Reported measurements

[lab-measured] HoAl2 (Fd-3m, Z = 8, powder): cell volume V = 476.9 Å³